- Zr4RuOs3 (I4/mmm): DFT (r2SCAN) calculated E_g 0.00 eV
- antiperovskite Ni3InN: DFT (r2SCAN) E_form -0.14 eV atom⁻¹
- Ta4CoP (P4/mcc): DFT (r2SCAN) calculated E_g 0.00 eV
- NaMn7O12 (Im-3): DFT (r2SCAN) magnetic moment per atom 1.30 μB/atom
- MgIn2SiP4 (Pmn21): DFT (r2SCAN) atomic volume 23.3 Å³/atom
- ordered In0.75Ga0.25Se (P3m1), antimony dopant on a selenium site (Sb_Se) (site 1 of 4), substituted fraction x = 1/16: PBEsol+D3(BJ) calculated E_LUMO − E_HOMO 0.000 eV
- cubic SrF2 (Fm-3m), P = 20 GPa: DFT-PBEsol cell parameter a 5.417 Å, density 5.248 g cm⁻³, nearest-neighbor distance averaged over all atoms 2.346 Å, shortest F–neighbor distance in the first coordination shell 2.346 Å, maximum first-shell F–neighbour separation r_max 2.346 Å, volumetric change -16.41 %; vs experiment: SrF2 (Fm-3m) at ambient pressure: a = 5.8 Å (300 K), density 4.24 g/cm³ (theoretical full density)
- NaInS2 (P2/m): hybrid DFT (HSE06) calculated smallest direct band-gap energy E_g,dir 1.37 eV
- BaPbTi2O6 (R3m): DFT (r2SCAN) E_form -2.97 eV atom⁻¹
- ScNiPb (Pnma): DFT (r2SCAN) incompressibility 98 GPa
- Cs2SiAs2 (Ibam): r2SCAN+rVV10 density 4.22 g cm⁻³, formation energy with respect to competing phases -95 meV/atom, cohesive energy per atom 3.12 eV atom⁻¹
- ordered AlP0.5Sb0.5 (P-4m2), [110] axis strained by +2.4%, remaining dimensions unchanged: PBE0 calculated E_g 1.85 eV
- RbBaBi (Pnma): hybrid DFT (HSE06) atomic volume 48.3 Å³/atom
- SrZrGeO5 (C2/c): Slack's formula on PBEsol's elastic constants lattice thermal conductivity at 300 K from the Slack model 3.0 W/(m·K)
- B2C3N2 (P-6): DFT-PBE density 1.62 g cm⁻³, cohesive energy per atom 7.18 eV atom⁻¹
- RbNdO2 (Fd-3m), nonmagnetic calculation: r2SCAN+rVV10 E_form -2.80 eV atom⁻¹
- CaMn2Sb2 (P-3m1): DFT (r2SCAN) atomic volume 26.4 Å³/atom
- KMn2P2 (I4/mmm): DFT (r2SCAN) calculated E_g 0.00 eV
- Y2InN3 (P-3m1): optB88-vdW isotropic shear modulus μ (Hill approximation) 87.62 GPa, E_VRH 221.5 GPa, C11 303.8 GPa, C12 93.91 GPa, C13 79.67 GPa
- Li2Fe3F8 (P-1): r2SCAN+U density 3.82 g cm⁻³, formation energy with respect to competing phases 29 meV/atom
- ZrBeSi (I41md): r2SCAN, quasi-harmonic to first order r²SCAN orientation-averaged coefficient of linear thermal expansion at 300 K 7.2 ppm/K, average linear thermal expansion coefficient from 300 to 1000 K calculated with r2SCAN 8.5 ppm/K, average Grüneisen parameter at 300 K (r2SCAN) 1.38, (∂P/∂T)_V at 300 K (r2SCAN) 3.03 MPa/K
- WC-type TaN: r2SCAN+rVV10 atomic volume 10.7 Å³/atom; vs experiment: volume 10.78 Å³/atom (diffraction)
- CdCl2 (R-3m), +2.4% strain applied along the [11-20] axis: PBE+D4 softest optical mode frequency at q = 0 (negative if unstable) 124.2 1/cm
- Cs2HgSn (C2): r2SCAN with spin-orbit coupling spin splitting at the top of the valence band with the r2SCAN meta-GGA 17 meV, spin splitting at the bottom of the conduction band with the r2SCAN meta-GGA 81 meV, α_R (CBM, r2SCAN) 0.99 eV Å, uniaxial spin fraction at the CB edge (r2SCAN) 100 %, overall uniaxial spin fraction at the conduction band minimum in r²SCAN 95 %